Simulation summary

LiTlBr$_4$ in No. 14 by r2SCAN+rVV10 => bulk modulus K 14 GPa
La$_2$CoNiO$_6$ in No. 148, shear strain of +1.2% between the [11$\bar{2}$0] and [1$\bar{1}$00] directions by GGA-PBEsol => magnetization M 0.21 μ_B/atom
LuWO4 in P2/c by r2SCAN+U => formation energy relative to the convex hull 9 meV/atom, crystal density 9.93 g/cc
Mo(110) deposited on rutile-structured TiO$_2$(101) by r2SCAN+rVV10 with HSE06 band edges => E$_c$ − E$_F$ at the interface 0.506 eV
KLiUBr$_6$ in No. 163 by r2SCAN+U shifted to the HSE06 gap => n(E ⊥ c) at 589 nm 1.79, refractive index at 589 nm for light polarized along c 1.77
Zr3O in P-31c by MS-B86bl => computed energy band gap 0.00 eV
Ba$_2$MgIn$_3$ in No. 8, P = 0.5 GPa by r²SCAN => unit cell dimension a 12.22 Å, b-axis lattice constant 5.214 Å, c 8.597 Å, crystal density 5.468 g/cc, mean nearest-neighbor separation 3.196 Å, smallest first-neighbour distance of barium 3.553 Å
SrGeN$_2$ in No. 14, Ge$_{i}^{×}$ center, 32-atom cell, chemical potentials of the pure elements by r²SCAN => formation energy 4.35 eV
BaFe$_2$C$_2$ in No. 139, +3% equibiaxial strain in (001), other strain components zero by GGA-PBEsol => lowest q = 0 optical phonon frequency ν$_{opt}$ (minus sign if imaginary) 81.19 cm⁻¹
HfGe in No. 225 by PBEsol+SOC => density of states within about 0.2 eV of the Fermi energy 0.221 states/eV per atom, average v$_F$ 4.201 10⁵ m/s
bixbyite In$_2$O$_3$ by HSE => computed direct gap E$_g$^dir 2.60 eV [experiment: band gap 2.61 eV]
MgAg$_2$SiSe$_4$ in No. 121 by HISS => Θ$_D$ (elastic) 216.0 K
ordered Mg$_{0.8}$Zn$_{0.2}$Se in No. 160, Va$_{Zn}$ center by r2SCAN+rVV10 with HSE06 band edges (remark: further charges may be stable) => zero-phonon line energy E$_{ZPL}$ for capture of an electron by the defect with charge -1 1.21 eV, Franck-Condon shift d$_{FC}$ for capture of an electron by a center of charge -1 0.51 eV, mean phonon energy E$_{ph}$ for capture of an electron by the -1 charge state 25 meV, lower-bound Huang-Rhys factor for capture of an electron by the defect with charge -1 20.4, classical barrier for nonradiative electron capture in the -1 charge state 0.23 eV, peak emission energy E$_{em}$ for electron capture at charge -1 (if radiative) 0.69 eV
(001)-oriented perovskite CuSeO$_3$ surface, terminated by O over 2 O, from the bulk band edges by r²SCAN => surface ionization potential (IP) 6.12 eV
SrAuZn$_2$In in No. 107 by r²SCAN => ε$_2$ at 3 eV excluding the intraband (Drude) term 6.7, ε$_2$ at 5 eV excluding the intraband (Drude) term 4.4
sphalerite (ZnS) by GGA-PBEsol => m$_e$* 0.17 m_0 [experiment: electron mass 0.34 m_e (zincblende, average mass at zone centre)]
YMnF$_7$ in No. 14 by r2SCAN+U => average QTAIM atomic volume of Y 11.8 Å3, average QTAIM atomic volume of Mn 6.1 Å3, average QTAIM atomic volume of F 13.8 Å3
BaAg2GeTe3S in P1, electrons by r2SCAN+SOC (remark: The undoped crystal's own electrons and holes change the coefficient by 10 μV/K or more up to 10¹⁹ per cm³ at 600 K and up to 10¹⁹ at 900 K, and the second set's often at heavier doping and lower temperature too. Those values hang on the gap, and on giving electrons and holes the same relaxation time. r2SCAN usually makes a gap too narrow. HSE06 gives these bands a gap of 0.65 eV) => maximum power factor per unit relaxation time (PF/τ) at 300 K 4.4 ×10¹⁰ W/(m K² s), maximum power factor per unit relaxation time (PF/τ) at 600 K 11 ×10¹⁰ W/(m K² s), maximum power factor per unit relaxation time (PF/τ) at 900 K 18 ×10¹⁰ W/(m K² s)
Sr$_3$Fe$_2$O$_5$ in No. 71 by r2SCAN+U => magnetization M 0.00 μ_B/atom
W$_2$IrAg in No. 47 by MACE-MPA-0 (machine-learned potential) (remark: without LO-TO splitting) => highest phonon wavenumber at q = 0 (without LO–TO splitting) 188 cm⁻¹
Mg6Ga12Sn in R-3 by r²SCAN => number of electrons in occupied 5p states per Sn atom 2.7, centroid of the occupied Sn 5p PDOS (E$_F$ = 0) -3.51 eV
BiRe2O6 in C2/c by r²SCAN => V$_{zz}$ at the Bi nucleus -44.7 ×10²¹ V/m², electric field gradient asymmetry η at the bismuth nucleus 0.32, abs(C$_Q$) for Bi 456 MHz, maximum bismuth nuclear quadrupole resonance (NQR) frequency 75.4 MHz, V$_{zz}$ at the Re nucleus 5.09 ×10²¹ V/m², electric field gradient asymmetry η at the rhenium nucleus 0.69
CuCo$_3$Pd$_2$Se$_8$ in No. 160 by r²SCAN => ω$_p$ 2.61 eV, root-mean-square Fermi velocity 3.15 ×10⁵ m/s, ρ$_{0λ}$ product 24.2 ×10⁻¹⁶ Ω m², minimum unscreened plasma frequency 2.45 eV, Drude plasma energy (maximum over directions) 2.88 eV, figure of merit ρλ along the optimal transport axis 22.0 ×10⁻¹⁶ Ω m²
glaserite-type K$_3$ErV$_2$O$_8$ in No. 164 by r²SCAN => volume 16.1 A^3/atom [experiment: volume 16.26 Å³/atom (293 K, diffraction)]
CaLa2VO6 in R-3 by r2SCAN+U => VB effective density of states at 300 K 2e+21 per cm³, splitting between the top valence band and the next same-spin band 1.50 eV, energy distance to the opposite-spin VBM 1.52 eV
PdIrGeSi in P4mm by SG4 => volume 14.5 A^3/atom
InAlTe$_3$ in No. 9, Te$_{In}$ center by HSE (remark: further charges may be stable) => (+2/+1) defect level above the top of the valence band 0.22 eV, (+2/+1) defect level below the bottom of the conduction band 1.38 eV, (+1/0) defect level above the top of the valence band 0.34 eV, (+1/0) defect level below the bottom of the conduction band 1.27 eV, (0/-1) defect level above the top of the valence band 0.49 eV, (0/-1) defect level below the bottom of the conduction band 1.11 eV
barite-type BaBeF$_4$, p-type carriers by r2SCAN+SOC (remark: The holes are so heavy that they may hop rather than move in bands, which the calculation assumes) => S (900 K, doping 1e+18 cm⁻³) 935 μV/K, S (900 K, doping 1e+19 cm⁻³) 737 μV/K, S (900 K, doping 1e+20 cm⁻³) 538 μV/K, S (900 K, doping 1e+21 cm⁻³) 340 μV/K
CsTiS2 in R3m by GGA-PBEsol => spin polarisation near the Fermi level 16.82 %, polycrystalline shear modulus in the Voigt-Reuss-Hill approximation 35.60 GPa, E$_{Hill}$ 87.26 GPa, elastic tensor component C$_{11}$ 89.90 GPa, elastic tensor component C$_{12}$ 19.98 GPa, elastic tensor component C$_{13}$ 33.39 GPa
Fd-3m SrPd2(110) on I-42d CuBSe2(101) by r2SCAN+rVV10 => shortest interatomic distance across the interface 2.44 Å, interfacial dipole energy -0.551 eV
Y2Pt4ZnSn3 in P-4m2 by r²SCAN => C$_{abs}$/V of a small sphere in water (400–700 nm) 21 μm²/μm³, C$_{abs}$/V of a small sphere in water (700–1350 nm) 7.1 μm²/μm³
Sc$_3$C in No. 12 by r²SCAN (remark: the magnetic order is undecided) => magnetization M 0.17 μ_B/atom